formula; symmetry; case; experiment; method; remark; result
GaScO3; P63cm; conduction electrons; -; HSE06 with spin–orbit coupling; -; "maximum PF/τ at room temperature 2.6 ×10¹⁰ W/(m K² s); maximum PF/τ at 900 K 14 ×10¹⁰ W/(m K² s)"
CdCa2TeO6; P21/c; -; -; DFT (r2SCAN); -; "zz component of the Te electric-field-gradient tensor in its principal axis system -0.84 ×10²¹ V/m²; η of the EFG at Te 0.53"
SnGa4S7; Pc; -; -; DFT (r2SCAN); -; "αe 2.03; electron polaron binding energy Ep 42 meV; polaron mass for electrons 0.62 m_e; Fröhlich coupling constant α for holes 3.93; binding energy of the hole polaron 85 meV; mean energy of the longitudinal polar phonons 21 meV"
WO2Cl2; Pmc21; -; -; rVV10; -; frequency of the lowest Γ-point optical mode (negative values denote imaginary frequencies) 40.82 cm^-1
hafnium trisulfide (001) on a magnesium phosphide (110) substrate; -; -; -; r2SCAN+rVV10; -; "interfacial work of separation 0.62 J/m2; minimum interfacial distance 2.17 angstrom; interface dipole (ID) 0.79 eV"
amorphous As49Sb16S22Se13; -; -; -; r2SCAN+rVV10; "a learned potential made the glass; this method failed its lab check; its conductivities tend to be low"; Allen–Feldman κ at 600 K 0.157 W/m·K
VOBr; Pmmn; -; -; r2SCAN+U+rVV10 and HSE06; -; "band center of the strongest IR absorption 466 cm^-1; integrated intensity of the strongest infrared absorption band 1269 km/mol; sum of IR intensities 2031 km/mol; highest LO frequency of the IR-active modes 713 cm^-1"
YHo2Li3Te6; C2/m; -; -; r2SCAN+rVV10; -; "minimum Li–Te interatomic distance 3.01 angstrom; minimum Ho–Te interatomic distance 3.05 angstrom; minimum Y–Te interatomic distance 3.07 angstrom"
NiAs-type MgTe; P63/mmc; +3% biaxial strain in the (0001) plane; unstrained MgTe (F-43m): band gap 3.6 eV; hybrid DFT (HSE06); -; "computed minimum vertical band gap 1.994 eV; hole conductivity effective mass (directional harmonic mean) 0.285 m_e; E_strained − E_unstrained 15.09 meV per atom; ⟨σ∥⟩ (tension positive) 2.959 GPa"
NiZr2Si; Amm2; -; -; DFT (r2SCAN); -; "ε2 at 3 eV excluding the intraband (Drude) term 12; ε2 at 5 eV excluding the intraband (Drude) term 9.5"
NiZnF5; P21/c; -; -; r2SCAN+U; -; magnetization M 0.00 μB per atom
TeS2O8; C2/m; holes; -; r2SCAN with spin–orbit coupling; The holes are so heavy that they may hop rather than move in bands, which the calculation assumes; "Seebeck coefficient at room temperature and a carrier concentration of 1e+18 cm⁻³ 802 μV/K; Seebeck coefficient at room temperature and a carrier concentration of 1e+19 cm⁻³ 603 μV/K; Seebeck coefficient at room temperature and a carrier concentration of 1e+20 cm⁻³ 405 μV/K; Seebeck coefficient at room temperature and a carrier concentration of 1e+21 cm⁻³ 206 μV/K"
Ag; Im-3m; -; Ag (phase not stated): band gap 0 eV (a metal, no gap); GW (G0W0@PBE); -; computed energy band gap 0.00 eV
Al5InSr5; P-6m2; -; -; DFT (r2SCAN); -; "average Bader charge of Sr 1.23 e; average Bader charge of In -2.24 e; average Bader charge of Al -0.78 e"
AlGaFe3; R-3m; -; -; DFT (r2SCAN); -; "magnetic moment on the iron atom 2.38 Bohr magnetons; magnetic moment on the gallium atom -0.11 Bohr magnetons; magnetic moment on the aluminum atom -0.16 Bohr magnetons"
Nb3Si2(100) on a molybdenum(110) substrate; -; -; -; r2SCAN+rVV10; -; "interfacial work of separation 4.28 J/m2; minimum interfacial distance 2.33 angstrom; ΔΦ (film relative to the substrate) -1.27 eV"
La3Au2Zn2Si4; Immm; -; -; DFT (r2SCAN); -; formation energy per atom -0.77 eV per atom
Mn2GeSe4; Pnma; -; -; DFT (r2SCAN); -; "average Bader charge of Mn 1.20 e; average Bader charge of Ge 1.04 e; average Bader charge of Se -0.86 e"
OsSbSe; P21/c; -; -; DFT (r2SCAN); -; "phonon thermal conductivity κph in the direction where it is highest, from the Boltzmann equation with r2SCAN at room temperature 23.80 W/m·K; r2SCAN gain in phonon thermal conductivity at room temperature with all elements monoisotopic 3.4 %"
LaCu2AlSn; P4/nmm; -; -; DFT (r2SCAN); -; "ε2 at 3 eV excluding the intraband (Drude) term 12; ε2 at 5 eV excluding the intraband (Drude) term 9.8"
HfTiZn; P4/mmm; -; -; DFT (r2SCAN); -; average interband contribution to Im(ε) in the 800–2500 nm range 25
Ce2(CN2)3; C2/m; -; -; DFT (r2SCAN); -; magnetic moment on the cerium atom 0.95 Bohr magnetons
Co7Zr4Si6; Im-3m; -; -; DFT (r2SCAN); -; "magnetic polarization J 0.044 T; spin polarisation at the Fermi level 63 %"
L12 PtFe3; -; -; -; vdW-DF2; -; formation energy per atom -0.06 eV per atom